DFT results

compound & space group & functional & result & experiment \\
\hline
hexagonal B1 Co4 Gd1 & #191 & r²SCAN & magnetic polarization J 0.40 T; spin polarisation at the Fermi level 32 % & saturation moment per atom = 0.555 μB (extraction magnetometry at low temperature) \\
rhombohedral Fe9 Hf1 Y2 & #166 & r²SCAN & magnetic polarization J 1.23 T; spin polarisation at the Fermi level -49 % & - \\
monoclinic Cl6 Cu2 In1 & #15 & r²SCAN+U+rVV10 & magnetic polarization J 0.056 T; spin polarisation at the Fermi level -100 % & - \\
monoclinic Bi3 La1 Mn4 O12 & #6 & r²SCAN & magnetic polarization J 0.78 T; spin polarisation at the Fermi level 100 % & - \\
Fe3Ni4Zn & Pmmm & r²SCAN & magnetic polarization J 1.43 T; spin polarisation at the Fermi level -47 % & - \\
monoclinic Na2 O3 U1 & #12 & r²SCAN+U & magnetic polarization J 0.27 T & - \\
ZrTi2In4 & I4/mmm & r²SCAN & magnetic polarization J 0.11 T; spin polarisation at the Fermi level -20 % & - \\
tetragonal Am2 O9 Th3 & #119 & r²SCAN & magnetic polarization J 0.65 T & - \\